According to GLLB-SC, InNaO2 (space group R-3m) has a mean electron effective mass of 0.38 electron masses. According to r2SCAN+U, Sr3V2O18As4 (space group P1) has a density of 4.42 g/cm³ and an energy above competing phases of 66 meV/atom. According to DFT-r2SCAN, GaPdLiGe (space group Pbam) (wavelength: 800, thickness: 10) has a least plasma energy over polarisations of 2.73 eV, a ratio of the second-greatest to the greatest of the three principal plasma energies of 0.91, a lightness L* of 85, a redness a* of 0.00, a yellowness b* of 4 and a chroma C* of 4. At the r2SCAN+rVV10 level, 2H-SiC shows a net magnetic moment of 0.00 μB per atom. According to r2SCAN+rVV10, Cu4CsSe3 (space group P4/mmm) has a volume of 20.6 Å³ per atom. According to DFT-r2SCAN, Pt2RhCo2 (space group P4_12_12) has a volume of 13.5 Å³ per atom. According to DFT-r2SCAN, PdMgEu (space group Pnma) has a density of 6.68 g/cm³, an energy above competing phases of -28 meV/atom, a cohesive energy of 3.26 eV/atom and a states at Fermi level of 0.59 per eV per atom. At the r2SCAN+SOC level, γ-Cu3Sn (space group Fm-3m) shows a density of states within about 0.2 eV of the Fermi level of 0.205 states/eV per atom and a mean Fermi velocity of 12.73 10⁵ m/s. At the DFT-HSE06 level, SiTeO4 (space group Pnma) shows a theoretical least direct gap of 5.11 eV, a theoretical band gap with spin-orbit coupling of 4.98 eV, a density of 3.95 g/cm³ and an energy above competing phases of 87 meV/atom. At the r2SCAN with independent particles and HSE06's gap, where absorption reaches 1 per μm level, TcMg2NaN4 (space group Pmn2_1) shows a photon energy at which absorption reaches 1 per μm of 3.09 eV. As measured, ZrRb2F6 (P-3m1) has a volume of 17.60 Å³/atom (diffraction). According to r2SCAN+rVV10, ZrRb2F6 (space group P-3m1) has a volume of 16.6 Å³ per atom. Experiment gives Bi2O3 (monoclinic, P21/c) a cohesive energy of 3.573 eV per atom (0 K). Experiment gives Bi2O3 (α (bismite), P21/c) a density of 9.37 g/cm³ (calculated from unit cell, X-ray density). At the r2SCAN+rVV10 level, Bi2O3 (space group P-3m1) shows a density of 10.22 g/cm³, an energy above competing phases of 89 meV/atom and a cohesive energy of 3.98 eV/atom. As measured, unstrained TaP (I41md) has a resistivity of 77.98 μΩ cm (single crystal, in the basal plane, 300 K, dc transport in a PPMS). According to DFT-PBEsol, TaP (space group P6_3/mmc) (in the unit cell of VP) has a resistivity at 300 K of 15.5 μΩ cm. At the DFT-PBEsol level, AlB2N2P (space group I-4m2) ((001)-plane biaxial strain: -2.4%) (remark: doubtful) shows a hole mass (harmonic mean over directions) of 0.340 m_e. In the lab, AuKTe (P63/mmc) shows a volume of 30.36 Å³/atom (diffraction). According to DFT-r2SCAN, AuKTe (space group P6_3/mmc) has a volume of 31.4 Å³ per atom. At the PBE+D3(BJ) level, an ultrathin sheet of SnZrSe2Te2 (space group Pm) (2 monolayers) shows a cleavage energy of 0.37 J/m².